Simulation summary

Q: What does DFT (r2SCAN) give for RhMnBaO6 [No. 149]?
A: The S_vib(50 K) is 18.0 J/(mol K), the S_vib(100 K) is 52.2 J/(mol K), the S_vib(200 K) is 122.4 J/(mol K), the S_vib(298 K) is 183.6 J/(mol K), the S_vib(600 K) is 317.7 J/(mol K) and the S_vib(1000 K) is 427.5 J/(mol K).

Task: estimate the r2SCAN+U result for ZnFeCrO4 [Imma].
Answer: S_vib(50 K) 4.2 J/(mol K), S_vib(100 K) 22.4 J/(mol K), S_vib(200 K) 71.4 J/(mol K), S_vib(298 K) 117.6 J/(mol K), S_vib(600 K) 221.9 J/(mol K) and S_vib(1000 K) 306.6 J/(mol K)

Task: estimate the DFT (r2SCAN) result for IrCuBa2O6 [No. 87].
Answer: S_vib(50 K) 22 J/(mol K), S_vib(100 K) 75 J/(mol K), S_vib(200 K) 174 J/(mol K), S_vib(298 K) 251 J/(mol K), S_vib(600 K) 409 J/(mol K) and S_vib(1000 K) 532 J/(mol K)

Task: estimate the DFT (r2SCAN) result for FeMo3S4 [P-1].
Answer: S_vib(50 K) 12.8 J/(mol K), S_vib(100 K) 48.8 J/(mol K), S_vib(200 K) 131.2 J/(mol K), S_vib(298 K) 196.8 J/(mol K), S_vib(600 K) 327.2 J/(mol K) and S_vib(1000 K) 426.4 J/(mol K)

Task: estimate the r2SCAN+rVV10 result for GaBa2SbS5 [No. 62].
Answer: S_vib(50 K) 43.2 J/(mol K), S_vib(100 K) 118.8 J/(mol K), S_vib(200 K) 235.8 J/(mol K), S_vib(298 K) 315.9 J/(mol K), S_vib(600 K) 467.1 J/(mol K) and S_vib(1000 K) 580.5 J/(mol K)

Task: estimate the DFT (r2SCAN) result for barium metatantalate (BaTa2O6) [No. 162].
Answer: S_vib(50 K) 29.7 J/(mol K), S_vib(100 K) 72.9 J/(mol K), S_vib(200 K) 148.5 J/(mol K), S_vib(298 K) 210.6 J/(mol K), S_vib(600 K) 344.7 J/(mol K) and S_vib(1000 K) 453.6 J/(mol K)

Q: What does DFT (r2SCAN) give for RhNb3 [No. 223]?
A: The S_vib(50 K) is 9.2 J/(mol K), the S_vib(100 K) is 40.4 J/(mol K), the S_vib(200 K) is 94.4 J/(mol K), the S_vib(298 K) is 130.8 J/(mol K), the S_vib(600 K) is 198.4 J/(mol K) and the S_vib(1000 K) is 249.2 J/(mol K).

Q: What does DFT (r2SCAN) give for Ba3Si6O12N2 [No. 147]?
A: The S_vib(50 K) is 37 J/(mol K), the S_vib(100 K) is 115 J/(mol K), the S_vib(200 K) is 271 J/(mol K), the S_vib(298 K) is 405 J/(mol K), the S_vib(600 K) is 713 J/(mol K) and the S_vib(1000 K) is 980 J/(mol K).

Task: estimate the DFT (r2SCAN) result for CrGa2InS6 [No. 15].
Answer: S_vib(50 K) 28 J/(mol K), S_vib(100 K) 88 J/(mol K), S_vib(200 K) 200 J/(mol K), S_vib(298 K) 284 J/(mol K), S_vib(600 K) 448 J/(mol K) and S_vib(1000 K) 573 J/(mol K)

Task: estimate the r2SCAN+rVV10 result for pilsenite (Bi4Te3) [R-3m].
Answer: S_vib(50 K) 84.0 J/(mol K), S_vib(100 K) 179.9 J/(mol K), S_vib(200 K) 293.3 J/(mol K), S_vib(298 K) 361.2 J/(mol K), S_vib(600 K) 482.3 J/(mol K) and S_vib(1000 K) 571.2 J/(mol K)
When it is measured, the standard entropy is 385.2 J/(mol K) (powder, 298 K, EMF of concentration cells).

Q: What does DFT (r2SCAN) give for spinel ZnCr2S4 [Fd-3m]?
A: The S_vib(50 K) is 8.4 J/(mol K), the S_vib(100 K) is 39.2 J/(mol K), the S_vib(200 K) is 110.6 J/(mol K), the S_vib(298 K) is 168.0 J/(mol K), the S_vib(600 K) is 282.1 J/(mol K) and the S_vib(1000 K) is 368.9 J/(mol K).

Q: What does DFT (r2SCAN) give for WBa2N3 [No. 2]?
A: The S_vib(50 K) is 24.0 J/(mol K), the S_vib(100 K) is 65.4 J/(mol K), the S_vib(200 K) is 129.6 J/(mol K), the S_vib(298 K) is 175.8 J/(mol K), the S_vib(600 K) is 268.8 J/(mol K) and the S_vib(1000 K) is 342.6 J/(mol K).